DFT results

Q: What does r2SCAN + spin-orbit coupling give for Co2AlB2 (space group P4/mbm)?
A: The m_orb(Co) for M ∥ c is 0.015 Bohr magnetons.

Q: What does r2SCAN meta-GGA give for BiMoO4Cl (space group C2/m)?
A: The enthalpy of formation is -1.78 eV atom⁻¹.

Task: estimate the WC result for In2PSb (space group R3m) (remark: doubtful: it includes the strain energy of another functional's geometry).
Answer: enthalpy of formation -0.08 eV atom⁻¹

Task: estimate the r2SCAN+rVV10 result for K2PmSmS4 (space group P2/m).
Answer: splitting of the top two valence bands 0.00 eV

Task: estimate the r2SCAN meta-GGA result for Y3InN (space group P6_3/mmc).
Answer: magnetization M 0.20 μ_B/atom

Q: What does r2SCAN, of the electrons alone, at long wavelengths give for SrB2O4 (strontium metaborate) (space group Pbcn)?
A: The birefringence δ is 0.135 and the RI is 1.633.
In the lab, it shows a refractive index of 1.66 (powder, at 589 nm, greatest principal value, grain immersion).

Q: What does r2SCAN meta-GGA give for YMg4Pd (space group Cmcm)?
A: The cell volume per atom is 22.6 Å³/atom.

Task: estimate the MS0 result for Au substituting for Al in Mn2CoAl (space group F-43m) (25% Au) (remark: doubtful: the run may have ended in a false, metastable or unconverged electronic or spin state).
Answer: net spin magnetisation per cell 30 Bohr magnetons and maximum local spin moment 3.557 Bohr magnetons

Task: estimate the r2SCAN meta-GGA result for the (001) surface of gamma''-NbNi3 (outermost layer 2 Ni, subsurface NbNi and, on the other side, outermost layer NbNi, subsurface 2 Ni).
Answer: surface energy γ̄ (mean of top and bottom surfaces) 2.61 J m-2 and tensile surface stress averaged over both faces and all in-plane directions 2.7 N/m

Q: What does PET-MAD-S 1.6 (machine-learned potential) give for CsLaPbF6 (space group P321) (P3 configuration, 40% heteroatomic pairs)?
A: The cell volume per atom is 17.3 Å³/atom.

Q: What does r2SCAN meta-GGA give for cadmium germanium phosphide chalcopyrite ((001)-plane biaxial strain: +1%, cell clamped out of plane)?
A: The wavenumber of the lowest-lying optical phonon at the Brillouin zone centre (negative if imaginary) is 65.92 cm-1.

Task: estimate the r2SCAN+rVV10 result for Ba2NiZn (space group R3m).
Answer: barrier height for layer gliding 0.65 meV Å⁻² and sliding energy barrier (higher value if there are two interlayer gaps) 0.65 meV Å⁻²

Task: estimate the r2SCAN meta-GGA result for ilmenite-type sodium bismuthate (T/K = 600).
Answer: median phonon group velocity (heat-carrying modes, κ_max direction) 1.9 km/s and τ_median of heat carriers along the axis of largest κ 5.2 ps

Task: estimate the HSE06 hybrid DFT result for FrInTe2 (space group P6_3/mmc) (fixed FrLuTe2 cell).
Answer: theoretical direct gap Eg,dir 1.221 eV

Q: What does r2SCAN meta-GGA give for Bi4Ta2O11 (space group P-1) (T/K = 300)?
A: The lattice thermal conductivity (kL) is 1.5 W/(m·K), the phonon thermal conductivity of the isotopically pure crystal is 1.5 W/(m·K), the κph with boundary scattering for 100 nm grains is 1.4 W/(m·K), the thermal diffusivity α (lattice only) is 0.66 mm²/s, the CV is 2.34 MJ/(m³ K) and the specific-heat-weighted anharmonic phonon linewidth in percent of frequency is 6.1.

Task: estimate the r2SCAN+rVV10 result for ZnSnSbAs (space group R3m) (T/K = 300).
Answer: third- to second-order force ratio F3/F2 in percent at classical thermal displacements 18, percentage contribution of four-phonon processes to the scattering of heat-carrying phonons 14 and Wigner coherence term as a percentage of total κL 0.00